{"formula": "Ba5BiO2Sb", "sg": "No. 123", "case": "valence-band holes", "xc": "HSE06 + spin-orbit coupling", "Seebeck coefficient at 600 K (doping 1e+18 per cm³) [μV/K]": 445, "Seebeck coefficient at 600 K (doping 1e+19 per cm³) [μV/K]": 269, "Seebeck coefficient at 600 K (doping 1e+20 per cm³) [μV/K]": 128, "Seebeck coefficient at 600 K (doping 1e+21 per cm³) [μV/K]": 49}
{"formula": "Ga3AlP2Sb2", "sg": "P3m1", "xc": "DFT-LDA", "remark": "doubtful: it includes the strain energy of another functional's geometry", "energy of formation [eV per atom]": -0.19}
{"formula": "NbRuTa2", "sg": "No. 123", "xc": "r2SCAN meta-GGA", "permittivity at 633 nm (ε1)": -2.0, "permittivity at 633 nm (ε2)": 25}
{"formula": "Cl14HfK", "sg": "No. 1", "xc": "r²SCAN+rVV10", "volume [Å³ per atom]": 29.6}
{"formula": "amorphous Ta88Si12 oxide", "xc": "r²SCAN+rVV10", "remark": "a learned potential made the glass", "density [g/cm³]": 6.818, "Young's modulus [GPa]": 85.378, "mean coordination of the cations": 5.322, "mean bond length [Å]": 1.918, "formation energy [eV/atom]": -3.011}
{"formula": "CrKO8S2", "sg": "No. 147", "xc": "r²SCAN + spin-orbit coupling", "magnetic anisotropy constant [MJ/m³]": -0.011, "magnetic anisotropy energy [meV per magnetic atom]": -0.011, "spin magnetisation [T]": 0.22, "measured": "saturation moment per atom 0.25 μB (powder, 1.8 K, magnetisation against field)"}
{"formula": "CrNi3Se4", "sg": "No. 215", "xc": "HSE06 hybrid DFT", "calculated band gap [eV]": 0.00}
{"formula": "amorphous Ge23In5Te72", "xc": "r²SCAN+rVV10", "remark": "a learned potential made the glass", "density [g/cm³]": 5.45}
{"formula": "(110) MnV8 surface", "sg": "No. 139", "case": "3 V termination above V2Mn", "xc": "r2SCAN meta-GGA", "moment within spheres of topmost atoms (Mn) [μB]": 2.08}
{"formula": "Cl6RhTl", "sg": "No. 5", "xc": "HSE06 hybrid DFT", "calculated least direct gap [eV]": 2.96, "calculated band gap with spin-orbit coupling [eV]": 2.88, "calculated least direct gap with spin-orbit coupling [eV]": 2.96}
{"formula": "CrNO5Ta2", "sg": "No. 4", "xc": "HSE06 hybrid DFT", "sizes of the largest moments within atomic spheres (Cr) [μB]": 2.46}
{"formula": "IrRh6Ti", "sg": "No. 225", "xc": "r2SCAN meta-GGA", "plasma frequency [eV]": 7.27, "rms Fermi velocity [×10⁵ m/s]": 5.91, "resistivity times mean free path [×10⁻¹⁶ Ω m²]": 5.84}